First-principles data

Within DFT-PBE, Li2Ta2Ir3Al (R3m, #160) is found to have a cell volume per atom of 14.7 Å³/atom. ThIrAu (I4/mmm, #139) was studied in DFT-PBE, where its cell volume per atom equals 21.6 Å³/atom. In9Ta4F24 (P-1) (no spin) was studied in r²SCAN+rVV10, where its cell volume per atom equals 17.3 Å³/atom. Within SevenNet-0 (machine-learned potential), ordered Hf0.5Zr0.5O2 (Pc, #7) is found to have a cell volume per atom of 11.5 Å³/atom. TlTiSe2 (R3m, #160) was studied in r²SCAN+rVV10, where its cell volume per atom equals 23.4 Å³/atom. Within r²SCAN+rVV10, ordered K0.5Li0.5AgS (P2_1/m, #11) is found to have a cell volume per atom of 21.6 Å³/atom. trigonal LiNbO3 was studied in vdW-DF-cx, where its cell volume per atom equals 10.6 Å³/atom. As measured, it has a volume of 10.63 Å³/atom (293 K, diffraction). hR3-CaSi2 (uniaxial strain ∥ [1-100]: +2.4%) was studied in PET-OMat-S (machine-learned potential), where its cell volume per atom equals 23.0 Å³/atom. In experiments on unstrained CaSi2 (P-3m1), the volume is 22.25 Å³/atom (diffraction).